Simulation summary

Crystal  expt.  Functional  Elastic constant C33 [GPa]  Elastic constant C44 [GPa]  Elastic constant C66 [GPa]
monazite EuPO4  -  BLYP  122  43.0  41.5
hexagonal close-packed Lu  C33 = 80.86 GPa (single crystal, ultrasonic), C44 = 27.74 GPa (hcp, single crystal, 147.4 K), C66 = 29.12 GPa (hcp, single crystal, 77.2 K)  revPBE+D3  102  34.3  35.1